Crystal  Space group  Case  Functional  Remark  Result  experimental value
tetragonal Zn7Al  I4/mmm, #139  -  r²SCAN  -  cell volume per atom 14.6 Å³/atom  -
RbNaNi2Cl8  R-3  -  r2SCAN+U+rVV10  -  cell volume per atom 25.9 Å³/atom  -
TiAl2  Cmmm  -1% biaxial strain in the (100) plane  EAM (force field)  without LO-TO splitting  highest phonon wavenumber at q = 0 (without LO–TO splitting) 409 cm^-1  -
C6H5Cu2N5  P21/c  N vacancy, site 4e at 0.36 0.67 0.88, in equilibrium with the phases into which the crystal would decompose  r2SCAN+rVV10 with HSE06 band edges  further charges may be stable  defect formation energy at the valence band maximum (q = 0) 1.36 eV; defect formation energy at the valence band maximum (q = -1) 3.53 eV  -
Sc2Te  I4/mmm  +3% biaxial strain in the (001) plane  LDA  -  cell volume per atom 22.0 Å³/atom  -
tetragonal ordered SrAg2Sb0.5As1.5  P-4m2, #115  -  r²SCAN  -  imaginary dielectric function ε2 (interband only) at 0.5 eV 41; imaginary dielectric function ε2 (interband only) at 0.75 eV 18; imaginary dielectric function ε2 (interband only) at 1 eV 9.2; imaginary dielectric function ε2 (interband only) at 1.25 eV 7.1; imaginary dielectric function ε2 (interband only) at 1.5 eV 5.4; imaginary dielectric function ε2 (interband only) at 2 eV 5.7  -
rhombohedral LaNi3Al9  R32, #155  -  r²SCAN  -  number of electrons per f.u. not assigned to any atom 0.63  -
BaCa2Pt7B2  R-3m  -  r²SCAN  -  imaginary dielectric function ε2 (interband only) at 0.5 eV 47; imaginary dielectric function ε2 (interband only) at 0.75 eV 43; imaginary dielectric function ε2 (interband only) at 1 eV 52; imaginary dielectric function ε2 (interband only) at 1.25 eV 45; imaginary dielectric function ε2 (interband only) at 1.5 eV 32; imaginary dielectric function ε2 (interband only) at 2 eV 16  -
trigonal BGa3P3Sb  P3m1, #156  -  PET-MAD-S 1.6 (machine-learned potential)  -  ΔHf -0.14 eV per atom  -
monoclinic Sr2BN2I  P21/m, #11  at 300 K  r²SCAN  -  κL along a in a single 100 nm grain 0.81 W/(m K); κL ∥ b (within one 100 nm grain) 2.5 W/(m K); lattice contribution to the thermal conductivity along c within one grain of size 100 nm 0.75 W/(m K)  -
interface of InAs0.1875P0.75Sb0.0625 with Zn0.75Cd0.25S0.4375Te0.5625 on InP(110)  -  -  HSE06 + spin-orbit coupling  -  ΔEv (InAs0.1875P0.75Sb0.0625 relative to Zn0.75Cd0.25S0.4375Te0.5625) 0.300 eV; computed Eg(InAs0.1875P0.75Sb0.0625) 0.943 eV; computed Eg(Zn0.75Cd0.25S0.4375Te0.5625) 1.754 eV  -
orthorhombic PrCr2B6  Immm, #71  -  r²SCAN  -  stiffness coefficient c11 411 GPa; stiffness coefficient c12 77.5 GPa; stiffness coefficient c13 74.4 GPa; stiffness coefficient c22 357 GPa; stiffness coefficient c23 130 GPa; stiffness coefficient c33 489 GPa  -
orthorhombic Cu2Si  Cmcm, #63  -  r²SCAN  -  Cu 3d partial density of states at the Fermi level per eV per Cu atom 0.062; Si 3p partial density of states at the Fermi level per eV per Si atom 0.22  -
Rh8CuNi  P4/mmm  at 16 GPa  r²SCAN  doubtful: two programs disagree under PBEsol  optical extinction coefficient at a wavelength of 589 nm 6.080  -
orthorhombic NbVMn2  Pmma, #51  -  r²SCAN  -  4d-projected electron count per Nb site in the occupied bands 4.4; centre of gravity of the occupied Nb 4d states with respect to the Fermi energy -2.48 eV; 3d-projected electron count per V site in the occupied bands 3.9; centre of gravity of the occupied V 3d states with respect to the Fermi energy -1.87 eV; 3d-projected electron count per Mn site in the occupied bands 5.8; centre of gravity of the occupied Mn 3d states with respect to the Fermi energy -2.31 eV  -
InGaZnO4  R3m  -3% biaxial strain in the (11-20) plane, other dimensions held  r²SCAN  -  computed lowest direct band-gap energy E_dir 1.942 eV  unstrained InGaZnO4 (R-3m): band gap = 3.27 eV (powder, optical gap)
monoclinic Rb3Ca2NpS6  C2/m, #12  -  r2SCAN+rVV10  -  E_hull 18 meV per atom; cohesive energy (E_coh) 4.39 eV per atom; density ρ 3.87 g/cm^3; energy of formation including the spin-orbit interaction -1.872 eV per atom  -
rhombohedral Ba5La3Te8  R-3m, #166  -  r2SCAN+rVV10  -  electronic DOS at the Fermi energy 0.44 per eV per atom  -
Ba2GaSe4  P21/c  -  r2SCAN+rVV10  -  cell volume per atom 30.4 Å³/atom  -
tetragonal ordered Ba0.25Sr0.75NbO3  P4/mmm, #123  -  r²SCAN  -  cell volume per atom 13.3 Å³/atom  -
tetragonal MgMnUO6  P42nm, #102  -  r2SCAN+U  -  mean Mg Bader volume 4.7 Å³; mean Mn Bader volume 6.8 Å³; mean U Bader volume 14.0 Å³; mean O Bader volume 12.9 Å³  -
orthorhombic SrAl2Si2  Pnma, #62  -  r²SCAN  -  electronic DOS at the Fermi energy 0.058 per eV per atom  -
Ca2AgSn2  C2/m  -  r²SCAN  -  imaginary dielectric function ε2 (interband only) at 0.5 eV 9.8; imaginary dielectric function ε2 (interband only) at 0.75 eV 9.0; imaginary dielectric function ε2 (interband only) at 1 eV 12; imaginary dielectric function ε2 (interband only) at 1.25 eV 11; imaginary dielectric function ε2 (interband only) at 1.5 eV 14; imaginary dielectric function ε2 (interband only) at 2 eV 23  -
orthorhombic ordered In0.875Al0.125P  Amm2, #38  -  LDA  -  electron effective mass m* 0.05 mₑ  -
Ba8RhAg2Au  P2/m  -  r²SCAN  -  free-carrier plasma frequency 1.91 eV; root-mean-square Fermi velocity 3.22 ×10⁵ m/s; ρλ 45.4 ×10⁻¹⁶ Ω m²; minimum plasma frequency 1.69 eV; largest principal plasma frequency 2.12 eV; resistivity scaling figure of merit ρλ for the best axis 37.3 ×10⁻¹⁶ Ω m²  -
monoclinic Sc6SiTe3S2  C2/m, #12  -  r²SCAN  -  free-carrier plasma frequency 3.28 eV; root-mean-square Fermi velocity 4.36 ×10⁵ m/s; ρλ 20.6 ×10⁻¹⁶ Ω m²; minimum plasma frequency 1.93 eV; largest principal plasma frequency 3.80 eV; resistivity scaling figure of merit ρλ for the best axis 15.4 ×10⁻¹⁶ Ω m²  -
hexagonal SrPt3Bi3  P63/m, #176  -  r2SCAN+rVV10  -  principal EFG component Vzz at the Sr site 0.09 ×10²¹ V/m²; EFG asymmetry (Sr) 0.00; magnitude of the Sr quadrupole coupling constant 0.680 MHz; highest ν_NQR(Sr) 0.113 MHz; principal EFG component Vzz at the Bi site -20.3 ×10²¹ V/m²; EFG asymmetry (Bi) 0.05  -
orthorhombic ordered Hf0.75Ti0.25C  Cmmm, #65  -  r²SCAN  -  mean Hf Bader volume 10.9 Å³; mean Ti Bader volume 8.4 Å³; mean C Bader volume 13.6 Å³  -
tetragonal Sc2AuSi2  P4/mbm, #127  -  r²SCAN  -  free-carrier plasma frequency 3.48 eV; root-mean-square Fermi velocity 4.21 ×10⁵ m/s; ρλ 17.6 ×10⁻¹⁶ Ω m²; minimum plasma frequency 3.33 eV; largest principal plasma frequency 3.55 eV; resistivity scaling figure of merit ρλ for the best axis 17.4 ×10⁻¹⁶ Ω m²  -
orthorhombic BaZnSnS4  Ama2, #40  -  r2SCAN+rVV10  -  compression modulus 39 GPa  -
tetragonal Cu3SbTe4  I-42m, #121  -  r²SCAN  metallic, and in good metals electrons carry most of the heat; the lattice part leaves out scattering by electrons, so may be too high  lowest optical phonon frequency at Γ (imaginary shown as negative) 53.36 cm^-1; mean κ_lat (T = 300 K) 6.027 W/(m K); lattice contribution to the thermal conductivity normal to the c axis at 300 K 6.254 W/(m K); lattice contribution to the c-axis thermal conductivity at 300 K 5.572 W/(m K); isotropic average of the lattice thermal conductivity tensor at 300 K in the absence of isotopic disorder 6.113 W/(m K)  Cu3SbTe4 (phase not stated): thermal conductivity = 5 W/(m K) (300 K)
Pt4Cu3Ga  Pmmm  -  r²SCAN  -  density ρ 15.79 g/cm^3; formation energy with respect to competing phases 11 meV per atom; cohesive energy (E_coh) 4.99 eV per atom; N(EF) 0.39 per eV per atom  -